According to r2SCAN, MnPd$_{3}$Zn (space group Cmcm) has an energy above the ground-state hull of 31 meV/atom, a cohesive energy of 3.89 eV per atom, a DOS(E$_{F}$) of 0.27 per eV per atom, a bare Sommerfeld coefficient of 3.15 mJ/(mol K²) and a crystal density of 10.08 g/cm³. According to r2SCAN, V$_{2}$Ni$_{5}$Pt$_{5}$ (space group C2/m) has an energy above the ground-state hull of 51 meV/atom, a cohesive energy of 5.40 eV per atom, a DOS(E$_{F}$) of 0.90 per eV per atom, a bare Sommerfeld coefficient of 25.6 mJ/(mol K²), a crystal density of 14.64 g/cm³ and a ΔH$_{f}$ (incl. SOC) of -0.308 eV per atom. According to r2SCAN, Ba$_{6}$AuAs (space group P-31c) has an energy above the ground-state hull of 47 meV/atom, a cohesive energy of 2.91 eV per atom, a DOS(E$_{F}$) of 0.37 per eV per atom, a bare Sommerfeld coefficient of 6.96 mJ/(mol K²), a crystal density of 4.18 g/cm³ and a ΔH$_{f}$ (incl. SOC) of -0.593 eV per atom. At the r2SCAN level, Heusler ScPt$_{2}$Sn shows an energy above the ground-state hull of 97 meV/atom, a cohesive energy of 5.59 eV per atom, a DOS(E$_{F}$) of 0.47 per eV per atom, a bare Sommerfeld coefficient of 4.40 mJ/(mol K²), a crystal density of 12.98 g/cm³ and a ΔH$_{f}$ (incl. SOC) of -0.888 eV per atom. According to r2SCAN, BaIn2Ge (space group Cmcm) has an energy above the ground-state hull of 92 meV/atom, a cohesive energy of 3.14 eV per atom, a DOS(E$_{F}$) of 0.33 per eV per atom, a bare Sommerfeld coefficient of 3.16 mJ/(mol K²) and a crystal density of 6.05 g/cm³. At the r2SCAN+rVV10 level, GdTe$_{3}$ (space group Cmcm) shows an energy above the ground-state hull of 0.0 meV/atom, a cohesive energy of 4.04 eV per atom, a DOS(E$_{F}$) of 0.20 per eV per atom, a bare Sommerfeld coefficient of 1.88 mJ/(mol K²), a crystal density of 7.40 g/cm³ and a ΔH$_{f}$ (incl. SOC) of -1.086 eV per atom. As measured, it has a formation enthalpy of -385.9 kJ/mol (298 K, EMF of concentration cells against a GdTe electrode). According to r2SCAN, Mg2In3Sn3 (space group Pmmm) has an energy above the ground-state hull of 106 meV/atom, a cohesive energy of 2.54 eV per atom, a DOS(E$_{F}$) of 0.41 per eV per atom, a bare Sommerfeld coefficient of 7.68 mJ/(mol K²), a crystal density of 6.22 g/cm³ and a ΔH$_{f}$ (incl. SOC) of 0.009 eV per atom. At the r2SCAN level, Cs$_{4}$RbCd$_{3}$F$_{12}$ (space group Im-3m) shows an energy above the ground-state hull of 19 meV/atom, a cohesive energy of 3.49 eV per atom, a DOS(E$_{F}$) of 0.23 per eV per atom, a bare Sommerfeld coefficient of 11.0 mJ/(mol K²) and a crystal density of 5.03 g/cm³. At the r2SCAN+rVV10 level, Rb$_{2}$MnU$_{2}$Se$_{6}$ (space group C2/m) shows an energy above the ground-state hull of 31 meV/atom, a cohesive energy of 4.46 eV per atom, a DOS(E$_{F}$) of 0.24 per eV per atom, a bare Sommerfeld coefficient of 6.2 mJ/(mol K²), a crystal density of 5.59 g/cm³ and a ΔH$_{f}$ (incl. SOC) of -1.437 eV per atom. At the r2SCAN level, CaC (space group P4/mmm) shows an energy above the ground-state hull of 130 meV/atom, a cohesive energy of 4.95 eV per atom, a DOS(E$_{F}$) of 0.39 per eV per atom, a bare Sommerfeld coefficient of 1.84 mJ/(mol K²) and a crystal density of 2.00 g/cm³. At the r2SCAN level, Ba3Ta2N5F2 (space group I4/mmm) shows an energy above the ground-state hull of 66 meV/atom, a cohesive energy of 5.91 eV per atom, a DOS(E$_{F}$) of 0.18 per eV per atom, a bare Sommerfeld coefficient of 5.0 mJ/(mol K²), a crystal density of 7.54 g/cm³ and a ΔH$_{f}$ (incl. SOC) of -1.927 eV per atom. At the r2SCAN level, La2RhGa3 (space group Cm) shows an energy above the ground-state hull of 83 meV/atom, a cohesive energy of 4.41 eV per atom, a DOS(E$_{F}$) of 0.63 per eV per atom, a bare Sommerfeld coefficient of 8.94 mJ/(mol K²) and a crystal density of 7.27 g/cm³. At the r2SCAN level, MgZn2-type DyTc$_{2}$ shows an energy above the ground-state hull of 0.0 meV/atom, a DOS(E$_{F}$) of 1.12 per eV per atom, a bare Sommerfeld coefficient of 7.92 mJ/(mol K²) and a crystal density of 10.9 g/cm³. At the r2SCAN level, Ca$_{5}$Pd$_{6}$In (space group Immm) shows an energy above the ground-state hull of 64 meV/atom, a cohesive energy of 3.78 eV per atom, a DOS(E$_{F}$) of 0.36 per eV per atom, a bare Sommerfeld coefficient of 10.2 mJ/(mol K²) and a crystal density of 6.37 g/cm³. According to r2SCAN, TaW$_{2}$ (space group Fmmm) has an energy above the ground-state hull of 51 meV/atom, a cohesive energy of 8.03 eV per atom, a DOS(E$_{F}$) of 0.41 per eV per atom, a bare Sommerfeld coefficient of 2.91 mJ/(mol K²), a crystal density of 18.44 g/cm³ and a ΔH$_{f}$ (incl. SOC) of -0.066 eV per atom. According to r2SCAN, RhCu$_{2}$Al$_{3}$ (space group P-3m1) has an energy above the ground-state hull of 22 meV/atom, a cohesive energy of 4.56 eV per atom, a DOS(E$_{F}$) of 0.21 per eV per atom, a bare Sommerfeld coefficient of 3.00 mJ/(mol K²) and a crystal density of 6.60 g/cm³.